Simulation summary

compound; space group; case; theory; remark; result; experiment
orthorhombic AgCrHfSe₄; Imma; -; DFT (r2SCAN); without LO-TO splitting; highest Γ-point phonon frequency 262 cm^-1; -
Ca4ScS5; I4/mmm; -; DFT (r2SCAN); -; "plasma energy ħω_p 2.36 eV; √⟨v_F²⟩ 4.90 ×10⁵ m/s; λ × ρ_0 45.1 ×10⁻¹⁶ Ω m²; plasma frequency along the direction where it is lowest 0.82 eV; largest principal value of ω_p 2.84 eV; resistivity scaling figure of merit ρλ for the best axis 31.8 ×10⁻¹⁶ Ω m²"; -
monoclinic Cu₂In₂TeS₃; C2; -; GW (G0W0@r²SCAN); -; "quasiparticle renormalization factor Z at the VBM 0.66; spectral weight of the quasiparticle peak at the CBM 0.73"; -
alpha-PbF₂; -; -; DFT (PBEsol); -; "theoretical density 8.581 g/cm^3; nearest-neighbor distance averaged over all atoms 2.424 angstrom; unit cell dimension a 6.408 angstrom; b lattice parameter 3.864 angstrom; length of lattice vector c 7.666 angstrom; mean first-shell distance at the F site 2.527 angstrom"; density = 8240 kg/m³ (orthorhombic, 298 K), a = 6.447, b = 3.902, c = 7.651 Å (cotunnite (alpha), powder, 300 K, Pnma setting, x-ray diffraction, on the paper's own axes)
tetragonal YNiRhGa₂; I-4m2; -; DFT (r2SCAN); -; electronic DOS at the Fermi energy 0.46 per eV per atom; -
triclinic Tl₃MnSb₂S₆; P-1; -; DFT (r2SCAN); -; "V_zz at the Mn nucleus 1.23 ×10²¹ V/m²; asymmetry parameter of the electric field gradient at Mn 0.75; Mn quadrupolar coupling magnitude 9.78 MHz; frequency of the uppermost Mn NQR line 2.69 MHz; V_zz at the Sb nucleus -13.7 ×10²¹ V/m²; asymmetry parameter of the electric field gradient at Sb 0.08"; -
rhombohedral K₂Cu₃S₂Br; R-3m; -; the Bethe-Salpeter equation (on r²SCAN's bands); -; "S_1 exciton binding energy (BSE) 0.421 eV; energy offset ΔE of the lowest optically bright exciton from the lowest singlet state 0.000 meV; energy of the first non-dark singlet exciton relative to the lowest singlet 0.000 meV; first bright exciton's total oscillator strength 2.08 per nm³; oscillator strength f of the lowest-energy bright exciton, maximized over light polarization 3.1 per nm³; singlet–triplet energy gap ΔE_ST 34.1 meV"; -
monoclinic YVOSe₂; C2/m; pressure: 5 GPa; PBEsol+DMFT; -; "maximum PM-phase persistent d-shell moment 2.141 μB; largest instantaneous d-shell moment m_inst 2.475 μB"; -
melt-quenched amorphous Si–Al–Hf–O–N (15.7 at.% Si, 12.2 at.% Al, 11.4 at.% Hf, 37 at.% O and 23.7 at.% N); -; -; r²SCAN+rVV10; a learned potential made the glass; "⟨Z*⟩ of Al 2.85 e; ⟨Z*⟩ of Hf 4.52 e; ⟨Z*⟩ of N -2.51 e; ⟨Z*⟩ of O -2.14 e; ⟨Z*⟩ of Si 3.31 e"; -
cubic Laves phase LaAl2; Fd-3m; -; BEEF-vdW; -; "isotropic shear modulus 47.9 GPa; orientation-averaged Young's modulus 117 GPa; isotropic Poisson's ratio 0.219; elastic modulus C11 143 GPa; elastic modulus C12 32.3 GPa; elastic modulus C13 32.3 GPa"; C11 = 144 GPa
orthorhombic NbNi₄B₂; Cmmm; -; DFT (r2SCAN); -; "elastic stiffness constant C11 358 GPa; elastic stiffness constant C12 191 GPa; elastic stiffness constant C13 219 GPa; elastic stiffness constant C22 427 GPa; elastic stiffness constant C23 193 GPa; elastic stiffness constant C33 355 GPa"; -
orthorhombic Ni₂PtAu; Pmmm; -; DFT (r2SCAN); -; "V_zz at the Ni nucleus -2.17 ×10²¹ V/m²; asymmetry parameter of the electric field gradient at Ni 0.71; Ni quadrupolar coupling magnitude 8.49 MHz; frequency of the uppermost Ni NQR line 4.59 MHz"; -
xenotime YPO₄; -; N at the O position (NO); r²SCAN with HSE06 band edges; -; PL FWHM (300 K, electron capture, initial charge 0) 0.81 eV; -
Cs3RbAu4; Pmmm; -; r²SCAN shifted to the HSE06 gap; -; "a-axis refractive index at 589 nm 3.06; b-axis refractive index at 589 nm 3.03; index of refraction for c-polarized light (589 nm) 3.04"; -
CsNi3Ge2Si2; R-3m; -; DFT (PBEsol); -; V/N 19 Å³ per atom; -
Sn(100) coating on ZnTiO₃(10−14) (ilmenite type); -; -; r²SCAN+rVV10 with HSE06 band edges; -; Φ_Bn 0.910 eV; -
Cu2HgSiTe3Se; Cm; holes; HSE06 with spin–orbit coupling; -; "Seebeck coefficient S at T = 900 K and doping concentration 1e+18 cm⁻³ 175 μV K⁻¹; Seebeck coefficient S at T = 900 K and doping concentration 1e+19 cm⁻³ 383 μV K⁻¹; Seebeck coefficient S at T = 900 K and doping concentration 1e+20 cm⁻³ 222 μV K⁻¹; Seebeck coefficient S at T = 900 K and doping concentration 1e+21 cm⁻³ 104 μV K⁻¹"; -
R-3m TlErS2(0001) on Fm-3m CaF2(111); -; -; r²SCAN+rVV10 with HSE06 band edges; 4f levels left out; "band offset VBM(TlErS₂) − VBM(CaF₂) 5.70 eV; band offset CBM(TlErS₂) − CBM(CaF₂) -1.98 eV"; -
trigonal KLi₃Ti₂F₁₂; P312; start: r²SCAN; G0W0@r²SCAN; -; "minimum over k of E_c(k) − E_v(k) in r2SCAN-based G0W0 9.89 eV; minimum direct gap minus fundamental gap from G0W0 on top of r2SCAN 0.00 eV"; -
rhombohedral Sr₃PtO₆; R-3; at a temperature of 300 K; DFT (r2SCAN); -; "50% quantile of the κ_L-weighted phonon frequency distribution 43 cm^-1; 90% quantile of the κ_L-weighted phonon frequency distribution 108 cm^-1"; -
orthorhombic CsZnPO₄; Pnma; -; hybrid DFT (HSE06); -; "high-frequency dielectric constant 2.51; n 1.58; n_max − n_min 0.010; sub-bandgap reflectance 0.051; clamped-ion polarisability 9.45 Å³ per formula unit"; -
rhombohedral CeAg₃F₈; R-3m; -; hybrid DFT (HSE06); -; computed single-spin-channel band gap 2.80 eV; -
trigonal Gd₂PoS₂; P-3m1; -; r²SCAN+rVV10; -; avg. spin mag. moment per Gd (own + induced) 7 μB; -
rhombohedral ZnNiO₂(10-11) surface; R-3m; terminated by half a plane of Zn, with O beneath; r²SCAN+U; -; sphere-integrated magnetic moment of the topmost nickel atoms 1.64 μB; -